| Compound | Symmetry | System | Functional | Remark | Result | experiment |
|---|---|---|---|---|---|---|
| Rb3LaF6 | P21/c | - | HSE06 | - | computed smallest direct band-gap energy Eg,dir 8.10 eV | - |
| CuPdFe | P3m1, no. 156 | - | r2SCAN | - | ρ 9.55 g/cc; atomization energy per atom 4.21 eV per atom; density of states at the Fermi level 0.473 per eV per atom | - |
| CaZn2N2 | P-3m1 | - | r2SCAN | - | maximum eigenvalue of the hole effective-mass tensor 1.55 m_e; VB1–VB2 splitting at the VBM 0.00 eV; minimum direct CB1–CB2 splitting near the CBM 2.47 eV; closest approach in energy of the top valence band to the next lower band around the VBM 0.00 eV; abs(Ec↑ − Ec↓) 0.00 eV; depth of the highest opposite-spin valence state below the valence band maximum 0.00 eV | - |
| Bi2Sr2O5 | P2_1/m, no. 11 | - | HSE06 | - | magnetic moment 0.00 μ_B/atom | - |
| Ba2KNPo | Pmc2_1, no. 26 | - | r2SCAN+rVV10 | - | average volume per atom 34.0 Å^3/atom | - |
| RbBiHf2O6 | Pmc21 | - | r2SCAN | - | ρ 8.59 g/cc; energy above the convex hull of competing phases -3 meV/atom; atomization energy per atom 6.15 eV per atom | - |
| TiLi4S4 | Cmcm, no. 63 | - | HSE06 | - | computed band-gap energy 3.30 eV | - |
| LaPbBaI7 | C2/m, no. 12 | - | HSE06 | - | computed smallest direct band-gap energy Eg,dir 3.58 eV | - |
| Al2W3Ti3 | R32, no. 155 | - | PBE | - | formation enthalpy -0.14 eV per atom | - |
| ringwoodite (Mg2SiO4) | - | +2.4% [001] uniaxial strain | revPBE+D3(BJ) | doubtful | mh* (harmonic average over directions) 4.537 m_e | - |
| BeZrSi | P6_3/mmc, no. 194 | - | PBEsol with the coupling to phonons | - | linear specific heat coefficient 1.17 mJ/(mol K²) | - |
| Zn4Se2I3Br | Pmm2 | - | HSE06+D3 | - | computed smallest direct band-gap energy Eg,dir 2.96 eV; ρ 5.14 g/cc; energy above the convex hull of competing phases 7 meV/atom | - |
| Na4H3I | Pm-3m, no. 221 | - | PBE | - | computed band-gap energy 2.93 eV | - |
| AgNO3·H2O | P1, no. 1 | - | r2SCAN+D4 | - | minimum eigenvalue of the hole effective-mass tensor 1.14 m_e; VB1–VB2 splitting at the VBM 0.03 eV; mean in-plane effective mass of holes mh* 1.38 m_e | - |
| rhombohedral GeTe | - | - | r2SCAN | - | lowest Γ-point phonon frequency excluding acoustic modes (imaginary reported as negative) 104.5 cm-1 | - |
| InBiAu | F-43m, no. 216 | - | r2SCAN | - | density of states within about 0.2 eV of the Fermi energy 0.578 states/eV per atom; Fermi-surface average of vF 8.333 10⁵ m/s | - |
| rutile SnO2 | P4_2/mnm, no. 136 | +3% equibiaxial strain in (001), other strain components zero | AM05 | - | mh* (harmonic average over directions) 1.498 m_e; E(ε) − E(0) 23.28 meV/atom; ⟨σ∥⟩ (tension positive) 9.361 GPa | - |
| Mo5As4 | I4/m, no. 87 | - | PBE | - | G-modulus 84 GPa; E 212 GPa | - |
| NbB2 | I4_1/amd, no. 141 | - | PBE | - | average volume per atom 9.3 Å^3/atom | - |
| V | Im-3m, no. 229 | pressurized to 3 GPa | PET-OMAD-S (machine-learned potential) | - | C11 225.7 GPa; C12 144.0 GPa; C44 -6.14 GPa | V (Im-3m) at ambient pressure: C12 119 GPa (single crystal, 300 K); V (bcc, Im-3m) at ambient pressure: C44 42.6 GPa (298 K); V (cubic, Im-3m) at ambient pressure: C11 231.32 GPa (single crystal, 100 K) |
| CaF2 | P4_2/mnm, no. 136 | - | PBEsol | - | energy relative to the Pnma phase 22.52 meV/atom | - |
| In5P2As3 | Imm2, no. 44 | - | HSEsol | - | computed direct gap Eg,dir 0.622 eV | In5P2As3 (alloy, F-43m): band gap 0.79 eV (film, 77 K, photoluminescence) |
| RuAl | P6_3/mmc, no. 194 | lattice fixed to that of AlCu | PBEsol | - | ρ(300 K) 9.4 μΩ-cm | unstrained RuAl (Pm-3m): resistivity 14.3 μΩ cm (polycrystal, 300 K, van der Pauw) |
| PbI2 | Pnma, no. 62 | - | r2SCAN, of the electrons alone | - | double refraction 0.042; refraction index 2.512 | PbI2 (P-3m1): refractive index 2.7 |